SrZnOTe in P63mc, hexagonal; GGA-PBEsol; enthalpy of formation -1.7 eV/atom
C6H8AgN3O2 in P21, monoclinic; r²SCAN+rVV10; energy above hull (E_hull) 181 meV per atom; E_coh per atom 4.68 eV/atom; density 2.38 g/cm3
Ti2FeCo3 in R-3m, rhombohedral; r2SCAN meta-GGA; hyperbolic bandwidth 0.00 eV; mean ε2 over 800–2500 nm (interband only, no Drude term) 52
In6Se7 in P21/m, monoclinic, Cl-on-Se substitution (Cl_Se), at (0.83, 0.25, 0.97), Wyckoff 2e, for the growth condition that minimizes the defect's E_f; r²SCAN+rVV10 with HSE06 band edges (remark: further charges may be stable); ΔH_f (E_F = E_VBM + E_g/2) 0.19 eV
PdAlCrO6 in P42nm, tetragonal; r2SCAN meta-GGA; splitting between the top valence band and the next same-spin band 0.10 eV
GeTe in Pmmn; r²SCAN+rVV10; rigidity modulus 33.4 GPa; modulus of elasticity in tension 76.5 GPa; Poisson coefficient 0.15; density 6.22 g/cm3; K 33.2 GPa; elastic anisotropy index Aᵁ 1.6 [lab value: GeTe (R3m): shear modulus 23.4 GPa (ultrasonic pulse-echo time of flight), Young's modulus 50.9 GPa (resonant ultrasound spectroscopy at room temperature), bulk modulus 36.7 GPa (resonant ultrasound spectroscopy at room temperature); GeTe (rhombohedral, R3m): Poisson's ratio 0.25 (ceramic, 300 K, derived from ultrasonic sound velocities), density 6.19 g/cm³]
Sc4Se3S in Cmmm, orthorhombic; r2SCAN meta-GGA; phonon-limited resistivity at 300 K along the most conductive direction (r2SCAN, with any spin-orbit correction) 44.18 μΩ·cm
Sc4Pt3Sn in R-3m, rhombohedral; r2SCAN meta-GGA; reflectivity at 450 nm 39 %; reflectivity at 550 nm 38 %; reflectivity at 633 nm 49 %; reflectivity at 650 nm 52 %